First-principles data

crystal & symmetry & system & functional & result & experiment \\
\hline
BaScGeH & No. 187 & - & PBEsol & lowest Γ-point phonon frequency excluding acoustic modes (imaginary reported as negative) 98.01 cm^-1; mean linear thermal expansivity at room temperature 14.29 ×10⁻⁶ K⁻¹; linear thermal expansion coefficient perpendicular to the c axis at room temperature 5.290 ×10⁻⁶ K⁻¹; α$_c$ at room temperature 32.28 ×10⁻⁶ K⁻¹; Grüneisen γ(300 K) 1.336; isobaric heat capacity at room temperature 83.08 J/(mol K) & - \\
2H-SiC & No. 186 & under an applied pressure of 6 GPa & PBEsol & lowest Γ-point phonon frequency excluding acoustic modes (imaginary reported as negative) 252.2 cm^-1; mean linear thermal expansivity at room temperature 1.907 ×10⁻⁶ K⁻¹; linear thermal expansion coefficient perpendicular to the c axis at room temperature 1.878 ×10⁻⁶ K⁻¹; α$_c$ at room temperature 1.966 ×10⁻⁶ K⁻¹; Grüneisen γ(300 K) 0.643; isobaric heat capacity at room temperature 26.58 J/(mol K) & SiC (6H, P63mc) at ambient pressure: linear thermal expansion coefficient = 4.7 10⁻⁶/K (along c); SiC (hexagonal, P63mc) at ambient pressure: linear thermal expansion coefficient = 4.7 10⁻⁶/K (298 to 1273 K), linear thermal expansion coefficient = 4.3 10⁻⁶/K (in the basal plane); SiC (phase not stated) at ambient pressure: Grüneisen parameter = 0.76 (high-temperature value, thermal expansion); SiC (α, wurtzite type, P63mc) at ambient pressure: heat capacity = 27.6 J/(mol K) \\
In$_2$GaPSb$_2$ & No. 119 & - & PET-OMAD-S (machine-learned potential) & lowest Γ-point phonon frequency excluding acoustic modes (imaginary reported as negative) 44.88 cm^-1; mean linear thermal expansivity at room temperature 6.051 ×10⁻⁶ K⁻¹; Grüneisen γ(300 K) 0.679; isobaric heat capacity at room temperature 142.26 J/(mol K); entropy at 298.15 K 233.28 J/(mol K) & - \\
Heusler ScCu$_2$In & - & - & PBEsol & lowest Γ-point phonon frequency excluding acoustic modes (imaginary reported as negative) 121.1 cm^-1; mean linear thermal expansivity at room temperature 14.14 ×10⁻⁶ K⁻¹; Grüneisen γ(300 K) 1.905; isobaric heat capacity at room temperature 98.40 J/(mol K); entropy at 298.15 K 145.40 J/(mol K) & - \\
Pt2CuAl & P4/mmm & - & PBEsol & lowest Γ-point phonon frequency excluding acoustic modes (imaginary reported as negative) 98.71 cm^-1; mean linear thermal expansivity at room temperature 9.764 ×10⁻⁶ K⁻¹; Grüneisen γ(300 K) 2.267; isobaric heat capacity at room temperature 95.96 J/(mol K); entropy at 298.15 K 135.32 J/(mol K) & - \\
CaZn$_5$ & No. 191 & - & PET-OMAD-S (machine-learned potential) & lowest Γ-point phonon frequency excluding acoustic modes (imaginary reported as negative) 79.15 cm^-1; mean linear thermal expansivity at room temperature 22.89 ×10⁻⁶ K⁻¹; linear thermal expansion coefficient perpendicular to the c axis at room temperature 30.96 ×10⁻⁶ K⁻¹; α$_c$ at room temperature 6.739 ×10⁻⁶ K⁻¹; Grüneisen γ(300 K) 2.006; isobaric heat capacity at room temperature 149.58 J/(mol K) & - \\
2H-AlN & - & under an applied pressure of 15 GPa & PBEsol & lowest Γ-point phonon frequency excluding acoustic modes (imaginary reported as negative) 234.8 cm^-1; mean linear thermal expansivity at room temperature 1.822 ×10⁻⁶ K⁻¹; linear thermal expansion coefficient perpendicular to the c axis at room temperature 2.194 ×10⁻⁶ K⁻¹; α$_c$ at room temperature 1.078 ×10⁻⁶ K⁻¹; Grüneisen γ(300 K) 0.578; isobaric heat capacity at room temperature 28.72 J/(mol K) & AlN (hexagonal, P63mc) at ambient pressure: linear thermal expansion coefficient = 4 10⁻⁶/K (single crystal, whisker), linear thermal expansion coefficient = 4.15 10⁻⁶/K (along c); AlN (wurtzite, P63mc) at ambient pressure: linear thermal expansion coefficient = 5.3 10⁻⁶/K (in the basal plane, 293 to 1073 K, X-ray diffraction), heat capacity = 30 J/(mol K) (300 K) \\
AlB2-type ZrB2 & P6/mmm & - & LDA & lowest Γ-point phonon frequency excluding acoustic modes (imaginary reported as negative) 467.5 cm^-1; mean linear thermal expansivity at room temperature 4.506 ×10⁻⁶ K⁻¹; linear thermal expansion coefficient perpendicular to the c axis at room temperature 3.896 ×10⁻⁶ K⁻¹; α$_c$ at room temperature 5.726 ×10⁻⁶ K⁻¹; Grüneisen γ(300 K) 1.327; isobaric heat capacity at room temperature 47.70 J/(mol K) & linear thermal expansion coefficient = 5.9 10⁻⁶/K (AlB2 type (C32), ceramic), linear thermal expansion coefficient = 6.6 10⁻⁶/K (polycrystal, in the basal plane, 298 to 1023 K, high-temperature X-ray diffraction), linear thermal expansion coefficient = 5.9 10⁻⁶/K (hexagonal, along c, 298 to 1273 K), heat capacity = 48.2 J/(mol K) (C32, 298 K) \\
RuAl$_2$ & No. 70 & - & PET-OMAD-S (machine-learned potential) & lowest Γ-point phonon frequency excluding acoustic modes (imaginary reported as negative) 124.2 cm^-1; mean linear thermal expansivity at room temperature 8.499 ×10⁻⁶ K⁻¹; Grüneisen γ(300 K) 1.607; isobaric heat capacity at room temperature 65.49 J/(mol K); entropy at 298.15 K 66.99 J/(mol K) & heat capacity = 62.01 J/(mol K) (orthorhombic TiSi2 type, ceramic, 300 K, laser flash) \\
SrGaGeH & No. 156 & - & PET-OMAD-S (machine-learned potential) & lowest Γ-point phonon frequency excluding acoustic modes (imaginary reported as negative) 112.6 cm^-1; mean linear thermal expansivity at room temperature 20.52 ×10⁻⁶ K⁻¹; linear thermal expansion coefficient perpendicular to the c axis at room temperature 6.491 ×10⁻⁶ K⁻¹; α$_c$ at room temperature 48.58 ×10⁻⁶ K⁻¹; Grüneisen γ(300 K) 1.612; isobaric heat capacity at room temperature 80.16 J/(mol K) & - \\
TlBiTe2 & R-3m & - & PBEsol & lowest Γ-point phonon frequency excluding acoustic modes (imaginary reported as negative) 49.13 cm^-1; mean linear thermal expansivity at room temperature 19.32 ×10⁻⁶ K⁻¹; Grüneisen γ(300 K) 1.653; isobaric heat capacity at room temperature 101.52 J/(mol K); entropy at 298.15 K 218.36 J/(mol K) & - \\
CdAu$_3$ & No. 221 & - & PET-OMAD-S (machine-learned potential) & lowest Γ-point phonon frequency excluding acoustic modes (imaginary reported as negative) 71.08 cm^-1; mean linear thermal expansivity at room temperature 17.11 ×10⁻⁶ K⁻¹; Grüneisen γ(300 K) 2.887; isobaric heat capacity at room temperature 102.44 J/(mol K); entropy at 298.15 K 196.04 J/(mol K) & - \\
BaB$_6$ & No. 221 & - & PET-OMAD-S (machine-learned potential) & lowest Γ-point phonon frequency excluding acoustic modes (imaginary reported as negative) 242.9 cm^-1; mean linear thermal expansivity at room temperature 1.801 ×10⁻⁶ K⁻¹; Grüneisen γ(300 K) 0.377; isobaric heat capacity at room temperature 97.72 J/(mol K); entropy at 298.15 K 76.02 J/(mol K) & linear thermal expansion coefficient = 6.8 10⁻⁶/K (CaB6 type, mean value), standard entropy = 24.52 cal/(mol K) (298 K) \\
IrCu & No. 123 & - & PBEsol & lowest Γ-point phonon frequency excluding acoustic modes (imaginary reported as negative) 171.5 cm^-1; mean linear thermal expansivity at room temperature 10.18 ×10⁻⁶ K⁻¹; Grüneisen γ(300 K) 2.430; isobaric heat capacity at room temperature 50.56 J/(mol K); entropy at 298.15 K 73.48 J/(mol K) & - \\
LiGaSe2 & I-42d & - & PET-OMAD-S (machine-learned potential) & lowest Γ-point phonon frequency excluding acoustic modes (imaginary reported as negative) 67.71 cm^-1; mean linear thermal expansivity at room temperature 10.36 ×10⁻⁶ K⁻¹; Grüneisen γ(300 K) 0.706; isobaric heat capacity at room temperature 91.76 J/(mol K); entropy at 298.15 K 132.32 J/(mol K) & LiGaSe2 (Pna21): heat capacity = 96.2 J/(mol K) (295 K, calorimetry) \\
half-Heusler MgCuSb & F-43m & - & PBEsol & lowest Γ-point phonon frequency excluding acoustic modes (imaginary reported as negative) 165.5 cm^-1; mean linear thermal expansivity at room temperature 15.74 ×10⁻⁶ K⁻¹; Grüneisen γ(300 K) 1.752; isobaric heat capacity at room temperature 72.96 J/(mol K); entropy at 298.15 K 103.02 J/(mol K) & - \\